Computed values

rhombohedral PuGa3
functional: r²SCAN
energy above hull: 8 meV/atom
cohesive energy: 3.41 eV/atom
states at Fermi level: 0.58 per eV per atom
unenhanced Sommerfeld coefficient: 5.44 mJ/(mol K²)
density: 9.69 g/cm³
formation energy with spin-orbit coupling: -0.468 eV/atom
lab value: Sommerfeld coefficient = 100 mJ/(mol K²) (rhombohedral, in ferromagnetic state); PuGa3 (Ni3Sn type, P63/mmc): density = 9.48 g/cm³ (X-ray)

Y8Sn5Ge (#82)
functional: r²SCAN
energy above hull: 11 meV/atom
cohesive energy: 4.69 eV/atom
states at Fermi level: 0.10 per eV per atom
unenhanced Sommerfeld coefficient: 3.2 mJ/(mol K²)
density: 5.82 g/cm³
formation energy with spin-orbit coupling: -0.899 eV/atom

Sr6Sn2Si (#189)
functional: r²SCAN
energy above hull: 38 meV/atom
cohesive energy: 3.06 eV/atom
states at Fermi level: 0.016 per eV per atom
unenhanced Sommerfeld coefficient: 0.36 mJ/(mol K²)
density: 3.97 g/cm³
formation energy with spin-orbit coupling: -0.619 eV/atom

SmPdCd (#189)
functional: r²SCAN
energy above hull: 0.0 meV/atom
states at Fermi level: 0.70 per eV per atom
unenhanced Sommerfeld coefficient: 4.92 mJ/(mol K²)
density: 9.18 g/cm³

ZrTi4Mn (#12)
functional: r²SCAN
energy above hull: 52 meV/atom
cohesive energy: 4.60 eV/atom
states at Fermi level: 0.72 per eV per atom
unenhanced Sommerfeld coefficient: 10.26 mJ/(mol K²)
density: 5.56 g/cm³

LaAuSn2 (#71)
functional: r²SCAN
energy above hull: 45 meV/atom
cohesive energy: 4.14 eV/atom
states at Fermi level: 0.37 per eV per atom
unenhanced Sommerfeld coefficient: 3.52 mJ/(mol K²)
density: 9.03 g/cm³
formation energy with spin-orbit coupling: -0.684 eV/atom

Ba2MgGa (#160)
functional: r2SCAN+rVV10
energy above hull: 86 meV/atom
cohesive energy: 2.55 eV/atom
states at Fermi level: 0.63 per eV per atom
unenhanced Sommerfeld coefficient: 5.96 mJ/(mol K²)
density: 3.58 g/cm³

TiCuGeSi (#129)
functional: r²SCAN
energy above hull: 41 meV/atom
cohesive energy: 4.67 eV/atom
states at Fermi level: 0.48 per eV per atom
unenhanced Sommerfeld coefficient: 4.52 mJ/(mol K²)
density: 6.21 g/cm³

LaFeGeSi (#11)
functional: r²SCAN
energy above hull: 15 meV/atom
cohesive energy: 4.89 eV/atom
states at Fermi level: 0.38 per eV per atom
unenhanced Sommerfeld coefficient: 3.60 mJ/(mol K²)
density: 6.43 g/cm³

CuTe (C2/m)
functional: r²SCAN
energy above hull: 17 meV/atom
cohesive energy: 3.16 eV/atom
states at Fermi level: 0.52 per eV per atom
unenhanced Sommerfeld coefficient: 2.44 mJ/(mol K²)
density: 6.80 g/cm³
formation energy with spin-orbit coupling: -0.073 eV/atom
lab value: CuTe (Pmmn): cohesive energy = 578 kJ/mol (heats of formation), formation enthalpy = -23.19 kJ/mol (powder, 298 K, high-speed emf); CuTe (orthorhombic, Pmmn): density = 7.09 g/cm³ (298 K)

Y2ScZrAs4 (#10)
functional: r²SCAN
energy above hull: 11 meV/atom
cohesive energy: 5.31 eV/atom
states at Fermi level: 0.23 per eV per atom
unenhanced Sommerfeld coefficient: 4.32 mJ/(mol K²)
density: 5.70 g/cm³

Ca2InBiN (#123)
functional: r²SCAN
energy above hull: 90 meV/atom
cohesive energy: 3.50 eV/atom
states at Fermi level: 0.16 per eV per atom
unenhanced Sommerfeld coefficient: 1.90 mJ/(mol K²)
density: 6.09 g/cm³
formation energy with spin-orbit coupling: -0.758 eV/atom